Calculated properties

BiSn2Ag (P4/mmm, #123) by r2SCAN+rVV10 -> volume per atom 25.3 Å^3/atom
ZnSe (R3m, #160) by DFT (r2SCAN) -> volume per atom 22.7 Å^3/atom; vs experimental value: ZnSe (F-43m): volume = 22.55 Å³/atom (diffraction)
CoCd4 (I4/m, #87) by BEEF-vdW -> volume per atom 20.3 Å^3/atom
HgSrF4 (P4/nmm, #129), 2:2 superlattice by hybrid DFT (HSE06) -> volume per atom 15.4 Å^3/atom
V2Ti2AlS8 (Imm2, #44) by DFT (r2SCAN) -> volume per atom 18.8 Å^3/atom
tetragonal AuCsCl3 perovskite by DFT (r2SCAN) -> volume per atom 30.6 Å^3/atom; vs experimental value: volume = 30.49 Å³/atom (diffraction)
CsKSb2O4 (C2) by SevenNet-0 (machine-learned potential) -> volume per atom 23.4 Å^3/atom
WSeTe (Cm, #8) by optB88-vdW -> volume per atom 24.3 Å^3/atom
La2IrTe (R-3m) by r2SCAN+rVV10 -> volume per atom 29.9 Å^3/atom
Ga2Cu4TiSc (P4/mmm, #123) by PET-OMat-S (machine-learned potential) -> volume per atom 14.9 Å^3/atom
NiZnK2F6 (Fm-3m, #225) by r2SCAN+U -> volume per atom 13.1 Å^3/atom
VNa3O4 (P-43m, #215) by DFT-PBEsol -> volume per atom 14.8 Å^3/atom
NdThCo4 (Pmmm) by DFT (r2SCAN) -> volume per atom 18.8 Å^3/atom
orthorhombic TiY2O5 (Pnma, #62) by hybrid DFT (HSE06) -> volume per atom 13.3 Å^3/atom
Mg3GeTe4 (I-42m, #121) by r2SCAN+rVV10 -> volume per atom 34.4 Å^3/atom
CrFeTe4 (P2/m, #10) by r2SCAN+rVV10 -> volume per atom 25.5 Å^3/atom
PdRhNi2 (Pmmm, #47) by DFT (r2SCAN) -> volume per atom 12.7 Å^3/atom
AgPtY2 (Amm2, #38) by HSEsol -> volume per atom 22.7 Å^3/atom
TaTe2Br2 (C2/m) by r2SCAN+rVV10 -> volume per atom 29.1 Å^3/atom
PtFeSb6 (C2/m, #12) by DFT (r2SCAN) -> volume per atom 24.6 Å^3/atom
Ga3PdBa (I4mm, #107) by DFT (r2SCAN) -> volume per atom 21.9 Å^3/atom
GaIr2Mn4Si (P-4m2, #115) by DFT (r2SCAN) -> volume per atom 13.4 Å^3/atom
YMg2Si2 (P4/mmm, #123), biaxially strained by +1.6% in the (001) plane by DFT (r2SCAN) -> volume per atom 20.7 Å^3/atom
Mo2CSi (Imm2, #44) by DFT-PBEsol -> volume per atom 11.8 Å^3/atom